Simulation summary

DFT (r2SCAN) gives BN in F-43m a volume of 5.9 Å³/atom. Experimentally, it has a volume of 5.91 Å³/atom (diffraction).
HSE06+D3 predicts that Ge2TeSe in R-3m has a volume of 23.0 Å³/atom.